Computed values

CaMgSi (space group Pnma); AM05; lattice constant a: 7.390 Å; lattice constant b: 4.402 Å; lattice constant c: 8.235 Å; vs observed: a = 7.476, b = 4.426, c = 8.301 Å (powder XRD, on the paper's own axes)
Zr4Nb3 (space group P2_1/m); r²SCAN; unscreened plasma energy of free electrons: 3.22 eV; least unscreened plasma energy over polarisations: 3.00 eV; lowest plasmon: 17.78 eV; plasmonic quality −ε1/ε2 at 633 nm: 0.48; sunlight absorbed by an opaque piece: 32 %; daylight through a 10 nm film: 28 %